DFT results

Q: What does r²SCAN give for orthorhombic ordered CaGa0.5Al0.5 (space group Cmcm, No. 63)?
A: The shortest Ga–Al distance is 2.68 Å and the shortest Ca–Ga distance is 3.15 Å.

Task: estimate the r²SCAN result for tetragonal CaPd4As3 (space group P4/mmm, No. 123).
Answer: B_0 112 GPa

Task: estimate the r²SCAN+rVV10 result for cubic ordered Mg0.75Cd0.25Se (space group P-43m, No. 215).
Answer: formation energy of the most stable exchange antisite pair 0.00 eV

Task: estimate the a hybrid's calculation of manganese's light (HSE06 ΔSCF on r²SCAN+U's structure, scaled to measurement) result for hexagonal SrTa4O11 (space group P6_322, No. 182).
Answer: Mn²⁺ emission energy 2.38 eV